First-principles data

crystal  space group  theory  result  experiment
ZrGeSb  P4/nmm  GGA-PBEsol  shear modulus G 82 GPa; Young's modulus 197 GPa  -
Pd8Ag  I4/mmm  r²SCAN  shear modulus G 51.5 GPa; Young's modulus 140 GPa; Poisson's ratio σ 0.36; volumetric mass density 11.7 g/cm3; inverse volume compressibility 171 GPa; Ranganathan–Ostoja-Starzewski anisotropy index 1.3  -
Co(OH)2  C2/m  r2SCAN+U+rVV10  shear modulus G 38.4 GPa; Young's modulus 96.8 GPa; Poisson's ratio σ 0.26; volumetric mass density 3.91 g/cm3; inverse volume compressibility 61.6 GPa; Ranganathan–Ostoja-Starzewski anisotropy index 0.50  Co(OH)2 (P-3m1): bulk modulus 73.3 GPa; Co(OH)2 (β, C6 type, P-3m1): density 3.81 g/cm³
VMoSb4  Cm  r²SCAN  shear modulus G 66.4 GPa; Young's modulus 161 GPa; Poisson's ratio σ 0.21; volumetric mass density 8.18 g/cm3; inverse volume compressibility 92.0 GPa; Ranganathan–Ostoja-Starzewski anisotropy index 0.25  -
TbRu2CP  Cmcm  r²SCAN  shear modulus G 87.6 GPa; Young's modulus 230 GPa; Poisson's ratio σ 0.31; volumetric mass density 9.20 g/cm3; inverse volume compressibility 203 GPa; Ranganathan–Ostoja-Starzewski anisotropy index 0.25  -
wurtzite-kesterite copper zinc germanium sulfide  -  r2SCAN+rVV10  shear modulus G 37 GPa; Young's modulus 97 GPa  -
Ba8Sr7Pb(O2)16  P1  r²SCAN  shear modulus G 32 GPa; Young's modulus 84 GPa  -
FeCo6Ni3  P4/mmm  r²SCAN  shear modulus G 90 GPa; Young's modulus 236 GPa  -
Ni5Zn2Ga  I4/mmm  r²SCAN  shear modulus G 67.4 GPa; Young's modulus 180 GPa; Poisson's ratio σ 0.34; volumetric mass density 9.07 g/cm3; inverse volume compressibility 186 GPa; Ranganathan–Ostoja-Starzewski anisotropy index 3.7  -
La6YTe8  Fm-3m  r2SCAN+rVV10  shear modulus G 26.1 GPa; Young's modulus 67.0 GPa; Poisson's ratio σ 0.28; volumetric mass density 6.08 g/cm3; inverse volume compressibility 51.6 GPa; Ranganathan–Ostoja-Starzewski anisotropy index 3.1  -
jadeite (NaAlSi2O6)  -  r²SCAN  shear modulus G 88.4 GPa; Young's modulus 219 GPa; Poisson's ratio σ 0.24; volumetric mass density 3.34 g/cm3; inverse volume compressibility 137 GPa; Ranganathan–Ostoja-Starzewski anisotropy index 0.27  shear modulus 84 GPa (clinopyroxene), density 3.33 g/cm³ (jadeite, polycrystal, natural jade), bulk modulus 143 GPa (jadeite, 300 K)
Sc2FeAlC  P4/mmm  r²SCAN  shear modulus G 78.6 GPa; Young's modulus 191 GPa; Poisson's ratio σ 0.22; volumetric mass density 3.95 g/cm3; inverse volume compressibility 112 GPa; Ranganathan–Ostoja-Starzewski anisotropy index 0.74  -
Hf5NiSn3  P63/mcm  r²SCAN  shear modulus G 64.9 GPa; Young's modulus 166 GPa; Poisson's ratio σ 0.28; volumetric mass density 11.9 g/cm3; inverse volume compressibility 126 GPa; Ranganathan–Ostoja-Starzewski anisotropy index 0.07  -
LiSr2InGe2  Pnma  r²SCAN  shear modulus G 34.2 GPa; Young's modulus 80.8 GPa; Poisson's ratio σ 0.18; volumetric mass density 4.85 g/cm3; inverse volume compressibility 42.0 GPa; Ranganathan–Ostoja-Starzewski anisotropy index 0.16  -
Mg2Rh3Ga  Cmmm  r²SCAN  shear modulus G 82.0 GPa; Young's modulus 208 GPa; Poisson's ratio σ 0.27; volumetric mass density 8.32 g/cm3; inverse volume compressibility 152 GPa; Ranganathan–Ostoja-Starzewski anisotropy index 0.08  -
La4NiSn8  Pmm2  r²SCAN  shear modulus G 35.4 GPa; Young's modulus 88.3 GPa; Poisson's ratio σ 0.25; volumetric mass density 7.09 g/cm3; inverse volume compressibility 56.4 GPa; Ranganathan–Ostoja-Starzewski anisotropy index 0.61  -
TiNbB4  I-4m2  r²SCAN  shear modulus G 249 GPa; Young's modulus 578 GPa; Poisson's ratio σ 0.16; volumetric mass density 5.76 g/cm3; inverse volume compressibility 285 GPa; Ranganathan–Ostoja-Starzewski anisotropy index 0.06  -
Sr4MgRh3O12  Im-3m  r²SCAN  shear modulus G 74.8 GPa; Young's modulus 193 GPa; Poisson's ratio σ 0.29; volumetric mass density 5.96 g/cm3; inverse volume compressibility 152 GPa; Ranganathan–Ostoja-Starzewski anisotropy index 0.02  -
Fe5Co6Al  Immm  r²SCAN  shear modulus G 121 GPa; Young's modulus 303 GPa  -
ScHf3N4  P-3m1  r²SCAN  shear modulus G 184 GPa; Young's modulus 447 GPa  -
filled skutterudite YFe4P12  -  r²SCAN  shear modulus G 127 GPa; Young's modulus 303 GPa; Poisson's ratio σ 0.20; volumetric mass density 4.87 g/cm3; inverse volume compressibility 166 GPa; Ranganathan–Ostoja-Starzewski anisotropy index 0.01  bulk modulus 144 GPa (synchrotron powder XRD in diamond anvil cell to 10 GPa)
SrPd2AuGe  P4/nmm  r²SCAN  shear modulus G 40.9 GPa; Young's modulus 107 GPa; Poisson's ratio σ 0.31; volumetric mass density 9.35 g/cm3; inverse volume compressibility 93.1 GPa; Ranganathan–Ostoja-Starzewski anisotropy index 0.27  -
ZrCo3B  Pm-3m  r²SCAN  shear modulus G 97.6 GPa; Young's modulus 250 GPa; Poisson's ratio σ 0.28; volumetric mass density 8.03 g/cm3; inverse volume compressibility 192 GPa; Ranganathan–Ostoja-Starzewski anisotropy index 0.84  -
niobium tetratelluride (NbTe4)  P4/ncc  r2SCAN+rVV10  shear modulus G 25.7 GPa; Young's modulus 64.0 GPa; Poisson's ratio σ 0.25; volumetric mass density 6.75 g/cm3; inverse volume compressibility 42.1 GPa; Ranganathan–Ostoja-Starzewski anisotropy index 1.2  -